Simulation summary

With DFT-r2SCAN, we obtain for BaEuCl2F2 (space group P4mm) a volume magnetization μ_0M of 0.63 T.
Calculations on BiMnWO6 (space group Cc) with r2SCAN+U yield a volume magnetization μ_0M of 0.40 T.
With r2SCAN+U, we obtain for monoclinic Ni3 O16 P4 V1 (space group Pm, No. 6) a volume magnetization μ_0M of 0.22 T and a spin polarisation at the Fermi level of 100 %.
Calculations on cubic Ba2 In1 O6 Sc1 (space group Fm-3m, No. 225) with DFT-r2SCAN yield a volume magnetization μ_0M of 0.16 T and a spin polarisation at the Fermi level of -100 %.
With r2SCAN+rVV10, we obtain for Co(BC4N4)2·2H2O (space group C2) a volume magnetization μ_0M of 0.10 T.
With DFT-r2SCAN, we obtain for trigonal Cu1 F9 K3 Li2 (space group P-3m1, No. 164) a volume magnetization μ_0M of 0.063 T and a spin polarisation at the Fermi level of 100 %.
As measured, CrSiTe3 (R-3) has a saturation moment per atom of 0.6 μB (layered van der Waals honeycomb, single crystal, 2 K, isothermal magnetization). With r2SCAN+rVV10, we obtain for rhombohedral CrSiTe3 (chromium silicon tritelluride) (space group R-3, No. 148) a volume magnetization μ_0M of 0.25 T.
With DFT-r2SCAN, we obtain for tetragonal Ac1 Ce1 O8 Pa2 (space group I-4m2, No. 119) a volume magnetization μ_0M of 0.068 T.
Calculations on MnCo2 (space group Fd-3m) with DFT-r2SCAN yield a volume magnetization μ_0M of 2.35 T and a spin polarisation at the Fermi level of -67 %.
With DFT-r2SCAN, we obtain for orthorhombic Ni4 Pd2 Pt1 (space group Cmmm, No. 65) a volume magnetization μ_0M of 0.52 T and a spin polarisation at the Fermi level of -57 %.
Calculations on orthorhombic Ca1 Cd2 F8 Li1 (space group Pmmm, No. 47) with DFT-r2SCAN yield a volume magnetization μ_0M of 0.078 T and a spin polarisation at the Fermi level of -99 %.
With DFT-r2SCAN, we obtain for hexagonal Ba1 O11 V6 (space group P6_3/mmc, No. 194) a volume magnetization μ_0M of 0.60 T and a spin polarisation at the Fermi level of 100 %.
Calculations on triclinic Cd1 O7 P2 Yb1 (space group P-1, No. 2) with DFT-r2SCAN yield a volume magnetization μ_0M of 0.011 T and a spin polarisation at the Fermi level of -87 %.
With DFT-r2SCAN, we obtain for rhombohedral F12 Ru1 Tl2 Zn3 (space group R-3m, No. 166) a volume magnetization μ_0M of 0.082 T.
Calculations on monoclinic Ce2 Cl8 Na3 (space group C2/m, No. 12) with r2SCAN+U yield a volume magnetization μ_0M of 0.094 T and a spin polarisation at the Fermi level of 100 %.
With DFT-r2SCAN, we obtain for tetragonal Ba1 Mn1 Ni1 P2 (space group I-4m2, No. 119) a volume magnetization μ_0M of 0.36 T and a spin polarisation at the Fermi level of 99 %.
Calculations on tetragonal Fe2 P2 U1 (space group I4/mmm, No. 139) with DFT-r2SCAN yield a volume magnetization μ_0M of 0.18 T and a spin polarisation at the Fermi level of -46 %.
Calculations on monoclinic Mn1 Te4 Ti1 (space group C2/m, No. 12) with r2SCAN+rVV10 yield a volume magnetization μ_0M of 0.25 T and a spin polarisation at the Fermi level of 56 %.
Calculations on orthorhombic Br9 Cs3 Ti2 (space group Cmc2_1, No. 36) with r2SCAN+U+rVV10 yield a volume magnetization μ_0M of 0.050 T.
With r2SCAN+rVV10, we obtain for monoclinic Bi1 K2 Pu1 Se4 (space group P2/m, No. 10) a volume magnetization μ_0M of 0.24 T.
Calculations on Li4Co3Ti3Sn2O16 (space group Cm) with r2SCAN+U yield a volume magnetization μ_0M of 0.041 T.
With DFT-r2SCAN, we obtain for MnPd14Bi (space group P4/mmm) a volume magnetization μ_0M of 0.29 T and a spin polarisation at the Fermi level of -22 %.
In experiments on Eu2 Mn1 O7 Si2 (P-421m), the saturation moment per atom is 0.75 μB (powder, M(H) up to 9 T at 1.8 K). With r2SCAN+U, we obtain for tetragonal Eu2 Mn1 O7 Si2 (space group P-42_1m, No. 113) a volume magnetization μ_0M of 0.62 T.
With r2SCAN+U+rVV10, we obtain for rhombohedral Cs3 I8 Mn2 (space group R-3m, No. 166) a volume magnetization μ_0M of 0.18 T and a spin polarisation at the Fermi level of 100 %.
With DFT-r2SCAN, we obtain for trigonal Al1 Fe8 Zr3 (space group P3m1, No. 156) a volume magnetization μ_0M of 1.01 T and a spin polarisation at the Fermi level of -10 %.
Calculations on TlCuUTe3 (space group Cmcm) with r2SCAN+rVV10 yield a volume magnetization μ_0M of 0.13 T.
Calculations on monoclinic La5 Si2 (space group C2/c, No. 15) with DFT-r2SCAN yield a volume magnetization μ_0M of 0.091 T and a spin polarisation at the Fermi level of 18 %.
With DFT-r2SCAN, we obtain for HfVMn (space group Imma) a volume magnetization μ_0M of 0.067 T and a spin polarisation at the Fermi level of 28 %.
With r2SCAN+U, we obtain for monoclinic Ca1 Co1 F6 Na2 (space group P2_1/c, No. 14) a volume magnetization μ_0M of 0.27 T.
With DFT-r2SCAN, we obtain for tetragonal Fe1 Rh9 Ti2 (space group P4/mmm, No. 123) a volume magnetization μ_0M of 0.23 T and a spin polarisation at the Fermi level of 4 %.
With r2SCAN+U, we obtain for tetragonal F1 Ni1 O3 Sr2 (space group I4mm, No. 107) a volume magnetization μ_0M of 0.13 T and a spin polarisation at the Fermi level of 100 %.
With r2SCAN+U, we obtain for monoclinic Br6 Cs1 Li2 U1 (space group C2/c, No. 15) a volume magnetization μ_0M of 0.088 T.